Simulation summary

We ran HSE on yttrium(III) telluride (Fddd) and found that its computed band gap is 1.17 eV. When Y2TeSe2 (Pnma) is calculated with HSE, the computed band gap is 0.80 eV. When CaPtF6 (R-3) is calculated with an optimally tuned hybrid with spin-orbit coupling, the computed band gap is 7.55 eV. When C6N4 (P21/c) (at 4 GPa) is calculated with r²SCAN+rVV10, the computed band gap is 2.03 eV. When Wadsley–Roth WNb12O33 (biaxially strained by -0.5% in the (100) plane) is calculated with HSE, the computed band gap is 3.54 eV. We ran r²SCAN+U on Fe22Ca2O33 (P1) and found that its computed band gap is 0.62 eV. We ran HSE on C7H5CdN3S2 (P2_1/c) and found that its computed band gap is 4.32 eV. When Rb2CrCl5 (P4/mmm) is calculated with r²SCAN+U+rVV10, the computed band gap is 1.86 eV. We ran r²SCAN+U on RhCoSr2O5 (Cmc2_1) and found that its computed band gap is 0.91 eV. We ran HSE on Mg2AsP7 (P1) and found that its computed band gap is 1.09 eV. When C4HN5 (P21/c) (+2.4% biaxial strain in the (010) plane, other dimensions held) is calculated with HSE06+D3(BJ), the computed band gap is 5.31 eV. We ran optB86b-vdW on 2H-NbS2 (P63/mmc) and found that its computed band gap is 0.00 eV. Experiment gives it a band gap of 0 eV (a metal, no gap).